rutile-type IrO$_2$, -1.5% axial strain in the [001] direction
functional: optB88-vdW
average volume per atom: 11 Å³ per atom
observed: unstrained IrO2 (P42/mnm): volume 10.68 Å³/atom (diffraction)

Mo5Pt3 [Cmmm], on the lattice of Nb5Pt3
functional: BEEF-vdW
mean density of states in a window of roughly ±0.2 eV centred on E$_F$: 1.116 states/eV per atom

Si$_{0.53}$Al$_{0.47}$O$_{0.706}$N$_{0.706}$ glass
functional: r²SCAN with HSE06's shift
remark: a learned potential made the glass
theoretical Tauc-plot optical bandgap: 4.995 eV
n at 633 nm: 1.832

NbBiSn$_2$O$_6$ [R3], +3% axial strain in the [11$\bar{2}$0] direction
functional: LDA
hole effective mass (harmonic mean over directions): 0.612 m0

Bi$_2$Sr$_2$O$_7$ [Imma], -1% (010) biaxial strain
functional: r2SCAN
strain-induced change in total energy: 1.900 meV atom⁻¹
mean biaxial stress (tension positive): -2.021 GPa

TaCoPd [Cmcm]
functional: r2SCAN
Néel temperature T$_N$: 450 K
magnetic transition temperature (MFA): 552 K
Weiss temperature: -173 K
spin-wave bandwidth: 364 meV
maximum spin-wave velocity: 100 km s⁻¹

W$_4$Nb$_5$ [I4/mmm]
functional: r2SCAN
⟨q$_{Bader}$⟩(Nb): 0.47 e
⟨q$_{Bader}$⟩(W): -0.59 e

ordered ZnSe$_{0.25}$S$_{0.75}$ [Pmn2$_1$]
functional: r2SCAN
calculated density: 4.46 g cm⁻³
energy relative to the most stable decomposition products: 7 meV atom⁻¹
E$_{coh}$ per atom: 3.10 eV per atom